DFT results

Compound & Space group & System & experimental value & Functional & Remark & Result \\
\hline
tetragonal Ba$_{9}$Ga$_{4}$ & I4/m, #87 & - & - & DFT-r2SCAN & - & site moments (Ga) 0.16 μB \\
monoclinic Na$_{2}$CuF$_{4}$ & P2$_{1}$/c, #14 & +1.2% biaxial strain in the (010) plane & unstrained Na2CuF4 (P21/c): volume 12.26 Å³/atom (diffraction) & vdW-DF & - & volume 13.5 Å³/atom \\
orthorhombic CrHPO$_{3}$·2H$_{2}$O & P2$_{1}$2$_{1}$2$_{1}$, #19 & - & - & r2SCAN+U shifted to the HSE06 gap & - & onset of direct absorption at 1 per μm 4.54 eV; theoretical onset above band gap 0.03 eV; onset of direct absorption at 10 per μm 7.64 eV; direct absorption at 589 nm 0.00 per μm; efficiency of an ideal solar cell 0.5 μm thick by direct absorption 0.0 % \\
triclinic Fe(SeO$_{4}$)F & P$\bar{1}$, #2 & - & - & r2SCAN+U & - & bulk modulus 51 GPa \\
Au & R-3m & - & - & HSE03+SOC & - & density of states within about 0.2 eV of the Fermi level 0.259 states/eV per atom; mean Fermi velocity 13.78 10⁵ m/s \\
orthorhombic ordered AgSn$_{0.5}$Ge$_{0.5}$S$_{2}$ & Pmn2$_{1}$, #31 & Ge antisite on the Sn site (GeSn), in the growth that favours it most & - & r2SCAN with HSE06 band edges & - & formation energy with Fermi level in mid gap 0.30 eV \\
Ca2Ti2SnO8 & C2/m & electrons & - & r2SCAN + spin-orbit coupling & - & highest power factor over relaxation time (300 K) 14 ×10¹⁰ W/(m K² s); highest power factor over relaxation time (600 K) 20 ×10¹⁰ W/(m K² s); highest power factor over relaxation time (900 K) 21 ×10¹⁰ W/(m K² s) \\
cubic Ni$_{7}$Ir & Fm$\bar{3}$m, #225 & - & - & DFT-r2SCAN & - & interband ε2 (0.5 eV) 115; interband ε2 (0.75 eV) 62; interband ε2 (1 eV) 44; interband ε2 (1.25 eV) 40; interband ε2 (1.5 eV) 34; interband ε2 (2 eV) 27 \\
tetragonal Cu$_{8}$Ge & I4/mmm, #139 & - & - & DFT-r2SCAN & - & reflectance (450 nm) 55 %; reflectance (550 nm) 66 %; reflectance (633 nm) 80 %; reflectance (650 nm) 82 % \\
tetragonal ordered Mg$_{0.5}$Hg$_{0.5}$S & P$\bar{4}$m2, #115 & hole carriers & - & HSE06 + spin-orbit coupling & - & Seebeck coefficient at 600 K (doping 1e+18 per cm³) 686 μV/K; Seebeck coefficient at 600 K (doping 1e+19 per cm³) 488 μV/K; Seebeck coefficient at 600 K (doping 1e+20 per cm³) 296 μV/K; Seebeck coefficient at 600 K (doping 1e+21 per cm³) 138 μV/K \\
Cs2NpO4 & I4/mmm & - & - & r2SCAN+rVV10 & - & net moment 0.00 μB/atom \\
triclinic C$_{2}$H$_{5}$N$_{3}$NaO$_{4}$PS & P$\bar{1}$, #2 & - & - & r2SCAN and r2SCAN+rVV10 & - & static permittivity 4.8 \\
Ti2V3Pd & R-3m & - & - & MACE-MPA-0 (machine-learned potential) & - & bulk modulus 167 GPa \\
K3CrH7 & Fmm2 & - & - & DFT-r2SCAN & - & energy above hull 29 meV/atom; cohesive energy 2.28 eV/atom; density 1.94 g/cm³ \\
α-Al2O3 & R-3c & C on Al's site next to Ca on Al's site & - & DFT-r2SCAN & C_Al–Ca_Al(-4) has rearranged away from the named sites; the host may rearrange around C_Al–Ca_Al(-4); C_Al–Ca_Al(-4) may not be converged; C_Al–Ca_Al(-6) can rearrange into a lower defect; C_Al–Ca_Al(-6) has rearranged away from the named sites; the host may rearrange around C_Al–Ca_Al(-6); C_Al–Ca_Al(-6) may not be converged & transition level above valence band (-4/-6) 6.50 eV \\
monoclinic CuGaTeS & Cc, #9 & at 600 K & - & DFT-r2SCAN & - & cubic forces at classical thermal displacements percent of harmonic 29; four phonon percent of heat carrying phonons scattering 21; tunnelling percent of conductivity 4 \\
rhombohedral Ta$_{2}$NbW$_{3}$ & R$\bar{3}$m, #166 & - & - & DFT-r2SCAN & - & energy of formation 0.06 eV/atom \\
monoclinic Hf$_{2}$V$_{4}$Al$_{3}$C$_{3}$ & C2/c, #15 & - & - & DFT-r2SCAN & - & states at Fermi level with spin-orbit coupling 0.50 per eV per atom; cohesive energy with spin-orbit coupling 6.05 eV/atom \\
monoclinic ordered Rb$_{0.5}$K$_{0.5}$BiS$_{2}$ & C2, #5 & - & - & r2SCAN shifted to the HSE06 gap + spin-orbit coupling & - & refractive index at long wavelengths 2.47; electronic permittivity 6.12; refractive index at 589 nm 2.87; birefringence at long wavelengths 0.482; birefringence at 589 nm 0.801; onset of direct absorption at 1 per μm 2.17 eV \\
monoclinic K$_{2}$CrH$_{2}$F$_{8}$ & P2$_{1}$/c, #14 & - & - & r2SCAN+U shifted to the HSE06 gap & - & onset of direct absorption at 1 per μm 3.55 eV; theoretical onset above band gap 0.07 eV; onset of direct absorption at 10 per μm 5.25 eV; direct absorption at 589 nm 0.00 per μm; efficiency of an ideal solar cell 0.5 μm thick by direct absorption 0.4 % \\
trigonal K$_{2}$MgRuH$_{6}$ & P$\bar{3}$m1, #164 & at 300 K & - & DFT-r2SCAN & - & median speed (heat carriers along the worst direction) 1.7 km/s; median lifetime (heat carriers along the worst direction) 8.5 ps \\
tetragonal Cu$_{3}$PSe$_{4}$ & I$\bar{4}$2m, #121 & hole carriers & - & r2SCAN + spin-orbit coupling & The undoped crystal's own electrons and holes change the coefficient by 10 μV/K or more up to 10¹⁸ per cm³ at 300 K, up to 10¹⁹ at 600 K and up to 10²⁰ at 900 K, and the second set's often at heavier doping and lower temperature too. Those values, of which some even have their sign reversed, hang on the gap, and on giving electrons and holes the same relaxation time. r2SCAN usually makes a gap too narrow. HSE06 gives these bands a gap of 0.89 eV & highest power factor over relaxation time (with a coefficient of at least 100 microvolt per K, 300 K) 19 ×10¹⁰ W/(m K² s) \\
tetragonal MnNi$_{9}$Ga$_{2}$ & P4/mmm, #123 & - & - & DFT-r2SCAN & - & largest atomic moment 3.52 μB; magnetisation 0.64 T; size of the spin polarisation at Fermi level 29 %; lead of parallel spins over the best other order 11.2 meV per magnetic atom \\
rhombohedral MgAu$_{4}$Zn$_{2}$Al & R$\bar{3}$m, #166 & - & - & DFT-r2SCAN & - & volume 16.1 Å³/atom \\